Calculated properties

orthorhombic AsFO4Sn (Pnma, #62), n-type conduction
functional: r2SCAN + spin-orbit coupling
peak thermoelectric power factor per relaxation time at 300 K: 2.6 ×10¹⁰ W/(m K² s)
peak thermoelectric power factor per relaxation time at 600 K: 7.2 ×10¹⁰ W/(m K² s)
peak thermoelectric power factor per relaxation time at 900 K: 13 ×10¹⁰ W/(m K² s)

C10H16CdN2O4S4 (P-1)
functional: r2SCAN+rVV10
computed direct-gap volume deformation potential aV: 0.85 eV
bulk modulus −V(∂P/∂V): 14.2 GPa

monoclinic CaCrCuSe3 (P2_1/m, #11)
functional: r2SCAN
C44: 30.1 GPa
C55: 29.0 GPa
C66: 43.4 GPa
C15: -6.5 GPa
C25: -3.3 GPa
C35: 8.4 GPa

monoclinic LaS6Y3 (P2_1/m, #11), neutral point defect V_S, site 2e at 0.8 0.25 0.25, S-rich
functional: r2SCAN
energy of formation with atoms fixed at their unrelaxed positions: 4.41 eV
net moment change: 0.0 Bohr magnetons

trigonal BaF6KV (P3m1, #156)
functional: r2SCAN+U
electron density-of-states effective mass: 15 m0
electron effective density of states (Nc) at 300 K: 1.4e+21 cm^-3
spacing of the two lowest conduction bands in the spin channel of the CBM: 2.17 eV
spin splitting between the conduction band edges: 1.18 eV
mh: 18 m0
effective hole mass for density of states calculations: 15 m0

orthorhombic FeMoTi2 (Pmma, #51)
functional: r2SCAN
computed electronic band gap: 0.00 eV

tetragonal AlGeO6Ta (P4_2nm, #102)
functional: DD-r2SCANH
computed electronic band gap: 4.49 eV

Ba2N2I (C2/c), on the lattice of Ba2N2Br
functional: r2SCAN
electronic density of states near the Fermi level (within about 0.2 eV): 0.430 states/eV per atom

trigonal AgBaF6Sc (P-31c, #163)
functional: r2SCAN
convex hull distance ΔE_hull: 68 meV per atom
energy of cohesion: 5.10 eV/atom
mass density: 4.14 g cm⁻³

monoclinic CdO6Pb2Te (C2/c, #15), neutral point defect V_Cd, Cd-rich
functional: r2SCAN
energy of formation with atoms fixed at their unrelaxed positions: 5.57 eV
net moment change: 0.0 Bohr magnetons

cubic AlCoIrNb (F-43m, #216)
functional: r2SCAN
reflectance dip wavelength: 560 nm
reflectance at the dip minimum: 48 %

monoclinic Cd4HgS4Se (Cm, #8), neutral point defect V_S (site 1 of 4), 30-atom cell, from the pure elements
functional: LAK
remark: doubtful: it includes the strain energy of another functional's geometry
defect formation enthalpy ΔHf: 2.79 eV

monoclinic Mg5Rh2Zn5 (C2/m, #12)
functional: r2SCAN
ε1 at 633 nm: -3.8
Im(ε) at 633 nm: 27

gamma-N4Si3 (Fd-3m, #227), point defect V_N
functional: r2SCAN with HSE06 band edges
(-1/0) level relative to the valence band maximum: 4.66 eV
(-1/0) level's depth below the conduction band minimum: 0.09 eV

Ni6SbSe2 (I4mm)
functional: r2SCAN
saturation magnetic polarisation Js: 0.081 T
spin polarization of the density of states at the Fermi level: 16 %

NaScBi2O6 (R3)
functional: HSE06
enthalpy of formation: -1.77 eV/atom

trigonal Be2CdSe4Zn (P3m1, #156)
functional: GAM
hole effective mass (harmonic mean over directions): 0.444 m0
G_VRH: 26.18 GPa
isotropic Young's modulus in the Voigt–Reuss–Hill (VRH) scheme: 67.08 GPa
single-crystal elastic constant C11: 82.69 GPa
single-crystal elastic constant C12: 34.56 GPa

monoclinic Ag2S6Sb3 (C2/m, #12)
functional: r2SCAN
Fermi-level DOS including spin-orbit effects: 0.43 per eV per atom

orthoenstatite MgO3Si
functional: r2SCAN
heat capacity per unit mass at constant volume and 298 K: 0.798 kJ/(kg K)

trigonal Cl6KTlZn (P312, #149)
functional: HSE06
computed lowest direct bandgap: 3.67 eV
computed band gap in the presence of spin-orbit coupling: 3.62 eV
computed min. direct gap (incl. SOC): 3.65 eV

tetragonal Cl10Cs3ORu2 (I4/mmm, #139)
functional: r2SCAN+rVV10
mean Bader charge on cesium atoms: 0.88 e
mean Bader charge on ruthenium atoms: 1.63 e
mean Bader charge on oxygen atoms: -0.73 e
mean Bader charge on chlorine atoms: -0.52 e

orthorhombic Ba3Fe2O8Ti (Ama2, #40)
functional: HSE06
computed electronic band gap: 3.06 eV

AuSn (I4/mmm)
functional: LAK
remark: doubtful: it includes the strain energy of another functional's geometry
enthalpy of formation: 0.06 eV/atom
expt.: AuSn (P63/mmc): formation enthalpy = -30.5 kJ/mol (at 273 K, by metal solution calorimetry)

orthorhombic Br5CsSr2 (Immm, #71)
functional: r2SCAN+rVV10
hole effective mass along the a axis: 4.6 m0
hole effective mass along the c axis: 16 m0
hole effective mass along b: 17 m0

VMoO5 (P4/n)
functional: r2SCAN+rVV10
atomic volume: 12.7 Å^3/atom
expt.: volume = 13.30 Å³/atom (diffraction)

PdSbTe (P213)
functional: PBEsol
atomic volume: 23.2 Å^3/atom
expt.: volume = 23.27 Å³/atom (diffraction)

BiSc6Te5 (C2/m)
functional: r2SCAN+rVV10
interband contribution to ε2 at 0.5 eV: 16
interband contribution to ε2 at 0.75 eV: 6.1
interband contribution to ε2 at 1 eV: 4.7
interband contribution to ε2 at 1.25 eV: 4.9
interband contribution to ε2 at 1.5 eV: 4.0
interband contribution to ε2 at 2 eV: 5.0

hexagonal Ba3Fe2O9Rh (P6_3mc, #186)
functional: r2SCAN+U
saturation magnetic polarisation Js: 0.17 T

cubic Ca3O4Sr (100) surface (Pm-3m, #221)
functional: r2SCAN
surface energy: 0.68 J/m^2

monoclinic Ga3Mg9Sr (001) surface (C2/m, #12), outermost layer 2 Mg, subsurface 2 Mg and SrGa2
functional: r2SCAN
vacuum work function: 3.82 eV

monoclinic Ag3F6GeI2 (C2/m, #12)
functional: r2SCAN
dNN(Ge–F): 1.81 Å
dNN(Ag–F): 2.59 Å
dNN(Ag–I): 2.70 Å

orthorhombic CaMg2Zn6 (Immm, #71)
functional: r2SCAN
unscreened intraband plasma energy: 5.77 eV
lowest principal unscreened plasma frequency: 5.36 eV
lowest plasmon frequency: 11.50 eV
localized surface plasmon resonance quality factor −ε1/ε2 at 633 nm: 0.84
solar absorptance αs (opaque): 25 %
daylight transmittance of a 10 nm film: 20 %